Simulation summary

| Formula | Symmetry | System | Functional | Remark | Result | measured |
|---|---|---|---|---|---|---|
| DyMnOs | Imma | (110) surface | r2SCAN | - | surface energy per unit area 1.90 J/m2 | - |
| Ba4AgAuO6 | Cmcm | - | r2SCAN | - | C44 40.3 GPa; C55 32.4 GPa; C66 34.4 GPa | - |
| monoclinic CuMgInTe3 | Cm, monoclinic | antisite magnesium on the indium sublattice (Mg_In) | r2SCAN+rVV10 with HSE06 band edges | - | charge-state transition level (-/0) referenced to the VBM 0.22 eV; charge-state transition level (-/0) under the CBM 1.20 eV | - |
| triclinic ZnHf2Zr3Ta2O16 | P-1, triclinic | - | r2SCAN | - | formation energy -3.36 eV/atom | - |
| orthorhombic Cs2Ag2VTe4 | C222, orthorhombic | - | r2SCAN+rVV10 | - | Vzz(Cs) -3.92 ×10²¹ V/m²; ηQ(Cs) 0.62; magnitude of the Cs quadrupole coupling constant 0.325 MHz; highest NQR transition frequency for Cs 0.067 MHz; Vzz(V) 3.79 ×10²¹ V/m²; ηQ(V) 0.07 | - |
| BaAg2GeTeS3 | P1 | - | r2SCAN+rVV10 and r2SCAN | - | maximum longitudinal piezoelectric modulus e 0.69 C m⁻²; maximum d33 over all directions 20.5 pC/N; largest shear piezoelectric modulus d 38.8 pC/N; unsigned hydrostatic piezo coefficient dh 17.3 pC/N; longitudinal piezoelectric g constant maximised over direction 152 mV m/N; largest squared electromechanical coupling coefficient for thickness vibration 8.3 % | - |
| monoclinic KAuCdS2 | P2/c, monoclinic | (010) surface, 10.7 Å thick film | SCAN+rVV10 | - | surface ionisation energy 5.15 eV | - |
| triclinic C16H20N6O8Zn | P-1, triclinic | - | r2SCAN+rVV10 | - | minimum Zn–O interatomic distance 2.06 angstrom | - |
| tetragonal Ag2Cu2TiTe4 | I-42m, tetragonal | -1.5% isotropic strain within the (001) plane | PET-MAD-S 1.6 (machine-learned potential) | without LO-TO splitting | highest optical phonon frequency at Γ 269 cm^-1 | - |
| triclinic Rb2Li2GeO4 | P-1, triclinic | - | r2SCAN | - | constant-volume specific heat (Cv, 298 K) 0.547 J g⁻¹ K⁻¹ | - |
| Th2AlH4 | I4/mcm | - | r2SCAN + SOC | The undoped crystal's own electrons and holes change the coefficient by 10 μV/K or more up to 10²¹ per cm³ at 300 K, up to 10²¹ at 600 K and up to 10²¹ at 900 K, and the second set's often at heavier doping and lower temperature too. Those values hang on the overlap, and on giving electrons and holes the same relaxation time. r2SCAN can close a real gap. HSE06 gives these bands no gap | a-axis Seebeck coefficient αa (undoped, T = 300 K) 2 μV K⁻¹; a-axis Seebeck coefficient αa (undoped, T = 600 K) 1 μV K⁻¹; a-axis Seebeck coefficient αa (undoped, T = 900 K) -1 μV K⁻¹; thermoelectric power of the undoped crystal parallel to the c axis at 300 K 6 μV K⁻¹; thermoelectric power of the undoped crystal parallel to the c axis at 600 K 11 μV K⁻¹; thermoelectric power of the undoped crystal parallel to the c axis at 900 K 8 μV K⁻¹ | - |
| 2H-MoS2 | P6_3/mmc, hexagonal | molybdenum-site tantalum paired with sulfur-site chlorine (Ta_Mo–Cl_S) | r2SCAN | - | complex binding energy for Cl_S⁺ + Ta_Mo⁻ ⇌ (Cl_S-Ta_Mo)⁰ (positive means attraction) 0.64 eV; complex binding energy for Cl_S⁰ + Ta_Mo⁻ ⇌ (Cl_S-Ta_Mo)⁻ (positive means attraction) 0.22 eV | - |
| cubic BePo | F-43m, cubic | - | HSE06+D3 | - | total magnetic moment per atom 0.00 μB per atom | - |
| ScNb2Pd9 | P4/mmm | - | r2SCAN | - | total magnetic moment per atom 0.10 μB per atom | - |
| monoclinic NaAg(NO3)2 | C2/c, monoclinic | - | r2SCAN | - | formation energy relative to the convex hull 10 meV per atom; E_coh 3.70 eV/atom; ρ 3.34 g cm⁻³ | - |
| rhombohedral Na2MgC2O6 | R-3m, rhombohedral | - | HSE06 | - | cell volume per atom 10.7 Å3/atom | Na2MgC2O6 (R-3): volume = 10.52 Å³/atom (diffraction) |